DFT results

Q: What does DFT-r2SCAN give for K2ZnGe3 (P6/mmm) (no spin)?
A: The density is 3.64 g/cm³, the cohesive energy is 2.67 eV/atom and the states at Fermi level is 0.23 per eV per atom.

Task: estimate the DFT-PBEsol result for orthorhombic PdCs₂Te₂ (Immm).
Answer: magnetic moment 0.00 μB per atom

Task: estimate the DFT-r2SCAN result for cubic CuCaH₃ (Pm3̄m).
Answer: density 3.82 g/cm³, cohesive energy 2.96 eV/atom and states at Fermi level 0.035 per eV per atom

Task: estimate the r2SCAN+rVV10 result for AuOBr (P21/c).
Answer: formation energy -0.14 eV per atom

Measurements on unstrained Ga0.5In0.5P (alloy, F-43m) find a band gap of 1.85 eV (direct).
Q: What does GW (G0W0 from PBE) give for InGaP2 (P3m1) (+3.6% uniaxial strain along [0001], other dimensions held)?
A: The computed smallest direct gap is 1.087 eV.

Q: What does DFT-r2SCAN give for HoInO3 (P63cm)?
A: The density is 7.88 g/cm³ and the energy above competing phases is 8 meV/atom.

Q: What does r2SCAN+D4 give for hexagonal MoSe₂ (P6̄m2)?
A: The magnetic moment is 0.00 μB per atom.

When SeO2 (selenolite, tetragonal, P42/mbc) is measured, the density is 4.161 g/cm³ (299 K, X-ray diffraction).
Task: estimate the r2SCAN+rVV10 result for monoclinic SeO₂ (Pm).
Answer: density 3.96 g/cm³, energy above competing phases 44 meV/atom and cohesive energy 3.51 eV/atom

Task: estimate the DFT-r2SCAN result for hexagonal Ir₃Y₃SiP₂ (P6̄2m).
Answer: density 10.09 g/cm³, energy above competing phases 87 meV/atom, cohesive energy 6.30 eV/atom and states at Fermi level 0.32 per eV per atom

In experiments on Mg3Sb2 (trigonal CaAl2Si2-type, P-3m1), the bulk modulus is 38 GPa (300 K, equation of state fit to powder XRD).
Q: What does PET-OMAD-S (machine-learned potential) give for monoclinic Mg₃Sb₂ (C2/m)?
A: The bulk modulus is 45 GPa.

Task: estimate the DFT-r2SCAN result for triclinic Mo₂SeI₂ (P1).
Answer: density 5.98 g/cm³, energy above competing phases 6 meV/atom and cohesive energy 3.76 eV/atom

Q: What does DFT-PBE give for tetragonal ordered Zr₀.₂₅Ti₀.₅Hf₀.₂₅N (P4mm) (on the lattice of ZrTi2NbN4)?
A: The density of states within about 0.2 eV of the Fermi level is 0.386 states/eV per atom.

Q: What does r2SCAN+rVV10 give for PdTeIBr (P-1)?
A: The density is 6.32 g/cm³, the energy above competing phases is 7 meV/atom and the cohesive energy is 2.83 eV/atom.

Experimentally, GeO2 (rutile, P42/mnm) has a band gap of 4.68 eV.
Task: estimate the DFT-HSE06 result for GeO2 (Pna21).
Answer: computed band gap 5.67 eV

Task: estimate the PET-OMAD-S (machine-learned potential) result for tetragonal CuRuTi₂ (P4/mmm).
Answer: shear modulus (Hill average) 65.31 GPa, Young's modulus (Hill average) 172.5 GPa, elastic constant C11 267.2 GPa, elastic constant C12 111.5 GPa, elastic constant C13 126.9 GPa and elastic constant C33 192.8 GPa

Task: estimate the DFT-r2SCAN result for HoScCF2 (P3m1).
Answer: mean surface energy of the equilibrium shape 0.52 J/m², share of the equilibrium shape on its main form of face 64 %, flatness of the equilibrium shape 3.75, elongation of the equilibrium shape 1, sphericity of the equilibrium shape 0.65 and formation energy of a 5 nm particle -2.606 eV per atom